DFT results

Experimentally, SnS2 (P-3m1) has a band gap of 2.17 eV.
Q: What does PBE+D3 give for 2H-SnS$_2$ (space group P-3m1, no. 164)?
A: The calculated energy band gap is 1.06 eV.

Q: What does r²SCAN+D4 give for GaAlS$_3$ (space group P-3m1, no. 164)?
A: The net magnetic moment μ is 0.00 μ_B/atom.

Q: What does PET-OMat-S+D3(BJ) (machine-learned potential) give for a sheet of AsI3 (space group P-31m) (1 layer)?
A: The cleaving energy is 0.20 J/m2.

As measured, AgI (P63mc) has a C33 of 35.4 GPa (wurtzite, 298 K), a C44 of 3.73 GPa (295 K), a Poisson's ratio of 0.413 (wurtzite, 298 K, Hill average of measured single-crystal constants, ultrasonic pulse) and a Debye temperature of 116 K (β, single crystal). As measured, AgI (phase not stated) has a longitudinal speed of sound of 2.29 km/s (298 K) and a transverse speed of sound of 0.88 km/s (298 K).
Q: What does PBEsol give for β-AgI (space group P6$_3$mc, no. 186)?
A: The elastic tensor component C$_{33}$ is 48.44 GPa, the elastic tensor component C$_{44}$ is 5.45 GPa, the ν$_{VRH}$ is 0.412, the polycrystalline longitudinal sound velocity is 2.710 km/s, the transverse elastic wave velocity in the polycrystal is 1.047 km/s and the elastic-constant Debye temperature T$_D$ is 109.7 K.

Task: estimate the PBE+D3 result for rock-salt LaSb (under biaxial strain of -1% in the (001) plane).
Answer: ⟨v$_F$⟩ 5.040 10⁵ m/s, Drude plasma energy ħω_p averaged over directions 1.657 eV, intraband plasma energy for polarisation parallel to the basal plane 1.652 eV, c-axis Drude plasma frequency 1.669 eV, direction-averaged ρλ 94.59 10⁻¹⁶ Ω m² and (ρλ)_ab 94.99 10⁻¹⁶ Ω m²

Q: What does HSE06 with spin-orbit coupling give for Tl$_3$IBr$_2$ (space group P4/mmm, no. 123)?
A: The ΔE$_g$ (smallest vertical gap minus band gap, HSE06 with SOC) is 0.64 eV and the E$_g$(HSE06) − E$_g$(HSE06+SOC) is 0.91 eV.

Q: What does r²SCAN give for CoIrBe$_2$ (space group Fm-3m, no. 225)?
A: The mass density is 11.33 g/cm³ and the E$_{coh}$ per atom is 5.28 eV per atom.

Task: estimate the PBE result for Sc3Zr(BO3)4 (space group R32).
Answer: calculated energy band gap 0.00 eV

Q: What does HSE06 give for SrCaNF (space group R3m, no. 160)?
A: The calculated energy band gap is 2.91 eV.

In the lab, SrSiO3 (C2/c) shows a formation enthalpy of -1633.9 kJ/mol (298 K).
Q: What does PBE give for SrSiO3 (space group Pm-3m) (no spin)?
A: The E$_f$ is -2.69 eV per atom.

Experiment gives Zr(SO4)2 (Pnma) a volume of 11.60 Å³/atom (diffraction).
Q: What does r²SCAN give for Zr(SO$_4$)$_2$ (space group P-3m1, no. 164)?
A: The atomic volume is 13.4 A^3/atom.

Q: What does HSE06 give for Li2C2O4 (space group P21/c)?
A: The atomic volume is 9.5 A^3/atom.

Task: estimate the phonons alone in PBEsol, at 300 K result for MgTi2CdC (space group P3m1).
Answer: electron MFP at 300 K 10.5 nm

Q: What does r²SCAN+rVV10 give for Al(OH)$_2$F·2H$_2$O (space group Imm2, no. 44)?
A: The atomic volume is 7.5 A^3/atom.

Task: estimate the r²SCAN+rVV10 result for La$_3$Po$_4$ (space group I-43d, no. 220).
Answer: atomic volume 34.6 A^3/atom

Task: estimate the r²SCAN+rVV10 result for K$_2$BaSnTe$_4$ (space group I-42m, no. 121).
Answer: electron effective mass 0.41 mₑ

Task: estimate the LDA result for 1T-TiSe$_2$ (space group P-3m1, no. 164) (remark: without LO-TO splitting).
Answer: ω$_{max}$(Γ) 306 1/cm

Task: estimate the r²SCAN with independent particles and HSE06's gap, where absorption reaches 1 per μm result for NaCuO$_2$ (space group Cmcm, no. 63) (remark: by direct transitions alone, 0.73 eV above the indirect gap).
Answer: E(α = 1 μm⁻¹) 3.21 eV

Q: What does r²SCAN+rVV10, harmonic give for KCuTe (space group P6$_3$/mmc, no. 194) (element: Cu)?
A: The lowest Γ-point optical phonon frequency (r2SCAN, negative if imaginary) is 45 1/cm, the frequency of the top phonon branch at Γ at the r2SCAN level, ignoring LO-TO splitting is 183 1/cm, the min. cell-doubling phonon freq. (r2SCAN, imaginary as negative) is 30 1/cm, the largest imaginary phonon frequency (r2SCAN, given as negative, 0 if none) is 0 1/cm, the highest frequency in the r²SCAN phonon dispersion is 194 1/cm and the mode-averaged phonon frequency ω$_{avg}$ from the r2SCAN meta-GGA is 115 1/cm.

Q: What does r²SCAN give for ScGe (space group Cmcm, no. 63)?
A: The mass density is 5.12 g/cm³, the decomposition energy ΔE$_d$ (compound minus competing phases) is -41 meV atom⁻¹, the E$_{coh}$ per atom is 4.85 eV per atom and the electronic density of states at the Fermi level N(E$_F$) is 0.47 per eV per atom.

Task: estimate the PET-OMat-S (machine-learned potential) result for LiAgNiTe$_2$ (space group C2/m, no. 12).
Answer: E$_f$ -0.08 eV per atom

Task: estimate the r²SCAN result for ScNiAl$_4$ (space group Cmcm, no. 63).
Answer: mass density 3.66 g/cm³, decomposition energy ΔE$_d$ (compound minus competing phases) 32 meV atom⁻¹, E$_{coh}$ per atom 4.37 eV per atom and electronic density of states at the Fermi level N(E$_F$) 0.32 per eV per atom

Task: estimate the PBEsol result for Na$_2$PtH$_3$ (space group P4$_2$/mmc, no. 131).
Answer: E$_f$ -0.34 eV per atom

Q: What does r²SCAN give for ZrPtGa (space group Pnma, no. 62)?
A: The shear modulus is 59 GPa and the modulus of elasticity in tension is 159 GPa.

Task: estimate the r²SCAN result for TlScS$_2$ (space group P6$_3$/mmc, no. 194).
Answer: mass density 5.61 g/cm³, decomposition energy ΔE$_d$ (compound minus competing phases) -20 meV atom⁻¹ and E$_{coh}$ per atom 4.60 eV per atom

Q: What does r²SCAN with spin-orbit coupling, by independent particles and with the shift to HSE06's gap, where absorption reaches 1 per μm give for LuWSe$_2$Br$_3$ (space group P3, no. 143) (gap: HSE06, wavelength: 589, thickness: 500)?
A: The photon energy at which the absorption coefficient reaches 1 μm⁻¹ with spin-orbit coupling is 1.58 eV.

Task: estimate the HSE06+D3 result for InGaTe$_2$ (space group Pm, no. 6).
Answer: atomic volume 31.2 A^3/atom

Task: estimate the r²SCAN result for InZrS$_2$ (space group P6$_3$/mmc, no. 194).
Answer: mass density 4.73 g/cm³, decomposition energy ΔE$_d$ (compound minus competing phases) 51 meV atom⁻¹, E$_{coh}$ per atom 4.79 eV per atom and electronic density of states at the Fermi level N(E$_F$) 0.52 per eV per atom

Q: What does PBE give for CsSrGaF6 (space group F-43m)?
A: The mass density is 3.96 g/cm³, the decomposition energy ΔE$_d$ (compound minus competing phases) is 35 meV atom⁻¹ and the E$_{coh}$ per atom is 4.42 eV per atom.

Task: estimate the WC result for KNbO$_2$ (space group P6$_3$/mmc, no. 194).
Answer: electron effective mass 0.67 mₑ

Q: What does a calculation of effective masses (r²SCAN on HSE06's structure, without spin-orbit coupling) give for Sr$_4$As$_2$O (space group I4/mmm, no. 139)?
A: The avg. m$_h$* is 0.97 mₑ, the m*$_{DOS}$,e is 0.35 mₑ, the lightest principal electron mass is 0.24 mₑ, the electron effective mass in the heaviest direction is 0.89 mₑ, the energy separation to the next conduction band at the CBM is 0.63 eV and the m*$_{DOS}$,h is 2.76 mₑ.

Q: What does PBEsol give for AlBPSb (space group P3m1, no. 156) (remark: doubtful)?
A: The orientationally averaged electronic relative permittivity ε$_r$,∞ is 10.73 and the n$_{avg}$ (long-wavelength limit, mean over directions) is 3.275.